First-principles data

C10H14B2Cl4N2O4Pt [P-1] / r²SCAN+rVV10 / atomic volume: 11.1 A^3/atom; vs experiment: volume = 11.71 Å³/atom (293 K, diffraction)
Pd₂Au [C2/c] / r2SCAN / atomic volume: 15.8 A^3/atom
Gd₂GeI₂ [P3̄m1] / r²SCAN+rVV10 / atomic volume: 33.4 A^3/atom
GaSn₂Sb [Pmn2₁] / r²SCAN+rVV10 / atomic volume: 31.6 A^3/atom
kesterite CZGeSe / r²SCANh / atomic volume: 21.7 A^3/atom; vs experiment: Cu2ZnGeSe4 (I-42m): volume = 21.73 Å³/atom (diffraction)
MnAl₂S₂Se₂ [P1] / PBEsol / atomic volume: 22.5 A^3/atom
LaPdAg₂ [R3m] / r2SCAN / atomic volume: 22.5 A^3/atom
MgLi₂SiTe₄ [I4̄2m], +2% uniaxial strain along [100] / LDA / atomic volume: 28.7 A^3/atom
SrRh₄B₄ [P4₂/n] / r2SCAN / atomic volume: 12.7 A^3/atom
Sr4PbTe4Se [Cm] / PBEsol / atomic volume: 34.4 A^3/atom
β-lithium metagallate / r2SCAN / atomic volume: 10.7 A^3/atom; vs experiment: volume = 10.75 Å³/atom (diffraction)
Cd₂SeTe [I4̄2d] / PBEsol / atomic volume: 31.0 A^3/atom
NiAu₂As₂ [P3̄m1] / r²SCAN+rVV10 / atomic volume: 16.5 A^3/atom
Ag₂Be₂F₇ [C2/m] / r2SCAN / atomic volume: 12.8 A^3/atom
ScPdCu₃Ni [R3m] / PET-OMat-S (machine-learned potential) / atomic volume: 13.5 A^3/atom
Ta3Au [Cmmm] / PBEsol / atomic volume: 17.3 A^3/atom; vs experiment: Ta3Au (Pm-3n): volume = 17.78 Å³/atom (diffraction)
SnGeSi₂ [P1̄] / r2SCAN / atomic volume: 24.4 A^3/atom
CaScP [P4/nmm] / PET-MAD-S 1.6 (machine-learned potential) / atomic volume: 21.8 A^3/atom
Sc4Hf3TaN8 [R-3m] / r2SCAN / atomic volume: 11.3 A^3/atom
ZrCu2Cd [Fm-3m] / r2SCAN / atomic volume: 16.0 A^3/atom
Sc₄H₁₁F [Cm] / r²SCAN+D3(BJ) / atomic volume: 7.6 A^3/atom
Ca₂PdP₃ [Fmmm] / r2SCAN / atomic volume: 19.9 A^3/atom
HfPtNiSi₂ [I4̄m2] / PET-OMat-S (machine-learned potential) / atomic volume: 14.7 A^3/atom
Ga2Al3N3P2 [R3m], at 7.5 GPa / r2SCAN / atomic volume: 13.5 A^3/atom